Q: What cell volume has been measured for PmPo (Fm-3m, Z = 4, diffraction)?
A: 257 Å³.

Task: give the experimental result for NdSe2 (Cu2Sb type, P4/nmm, Z = 2).
Answer: cell volume 144 Å³

Task: give the experimental result for C6H3ONClF3 (P21/c, 60 atoms per cell, 120 K, diffraction).
Answer: cell volume 717 Å³

Q: What cell volume has been measured for Th (fcc, Fm-3m, 4 atoms per cell, 298 K, X-ray powder diffraction)?
A: 132 Å³.

Task: give the experimental result for LaVGe3 (P63/mmc, Z = 2, polycrystal, powder X-ray diffraction).
Answer: cell volume 193 Å³

Q: What cell volume has been measured for BaAg2Ge2 (I4/mmm, Z = 2, diffraction)?
A: 224 Å³.

Q: What cell volume has been measured for Mg3TeO6 (R-3, hexagonal axes, Z = 6, single crystal, X-ray diffraction)?
A: 663 Å³.

Task: give the experimental result for Zr3Al4C6 (R3m, hexagonal axes, 39 atoms per cell, diffraction).
Answer: cell volume 467 Å³

Q: What cell volume has been measured for LaTmS3 (Pnma, Z = 12, 193 K, diffraction)?
A: 1390 Å³.

Q: What cell volume has been measured for Co2Nb (C15 Cu2Mg type, Fd-3m, 24 atoms per cell)?
A: 309 Å³.

Task: give the experimental result for Po (α, cP1, Pm-3m, 1 atom, 298 K).
Answer: cell volume 38 Å³

Task: give the experimental result for Ni3P2H16O16 (C2/m, 74 atoms per cell, 298 K, diffraction).
Answer: cell volume 591 Å³

Task: give the experimental result for ThP (Fm-3m, Z = 4, X-ray diffraction).
Answer: cell volume 198 Å³

Q: What cell volume has been measured for CaC2 (C11, CaC2 type, I4/mmm, 6 atoms per cell, form stable below 480 C)?
A: 95 Å³.

Task: give the experimental result for LiCu3TiS4 (P-43m, 9 atoms per cell, single crystal, 293 K, single-crystal X-ray diffraction).
Answer: cell volume 167 Å³

Task: give the experimental result for C7H5N3O2 (P-1, Z = 2, 80 K, diffraction).
Answer: cell volume 365 Å³

Q: What cell volume has been measured for Gd(MnGe)2 (I4/mmm, Z = 2, polycrystal, 295 K, powder X-ray diffraction)?
A: 176 Å³.

Q: What cell volume has been measured for BaPt4Ge12 (filled skutterudite, Im-3, Z = 2)?
A: 655 Å³.

Q: What cell volume has been measured for Cs2MnCl4 (α, tetragonal, I4/mmm, 14 atoms per cell)?
A: 447 Å³.

Q: What cell volume has been measured for Pr (α, P63/mmc, 4 atoms per cell)?
A: 138 Å³.

Q: What cell volume has been measured for ErNiC2 (Amm2, 8 atoms per cell, polycrystal, 295 K, powder XRD)?
A: 95 Å³.

Task: give the experimental result for KRb2ScF6 (Fm-3m, Z = 4, 300 K, diffraction).
Answer: cell volume 734 Å³

Q: What cell volume has been measured for KH2AsO4 (I-42d, 32 atoms per cell)?
A: 417 Å³.

Q: What cell volume has been measured for Li2MgAg (Fm-3m, 16 atoms per cell, diffraction)?
A: 288 Å³.

Task: give the experimental result for CoB (Pnma, 8 atoms per cell, Guinier powder XRD).
Answer: cell volume 63 Å³

Task: give the experimental result for Pt3Sc (Cu3Au type, Pm-3m, Z = 1).
Answer: cell volume 62 Å³

Q: What cell volume has been measured for YFe2 (MgCu2 type, Fd-3m, 24 atoms per cell)?
A: 398 Å³.

Task: give the experimental result for PtO2 (P-3m1, Z = 1).
Answer: cell volume 34 Å³

Task: give the experimental result for Co2(OH)3Cl (R-3m, hexagonal axes, Z = 6, powder, X-ray diffraction).
Answer: cell volume 588 Å³

Task: give the experimental result for NbB (Cmcm, Z = 4).
Answer: cell volume 91 Å³

Task: give the experimental result for AgNO2 (Imm2, Z = 2, diffraction).
Answer: cell volume 113 Å³

Task: give the experimental result for Ge4Sb2Te7 (trigonal, R-3m, hexagonal axes, 39 atoms per cell).
Answer: cell volume 1120 Å³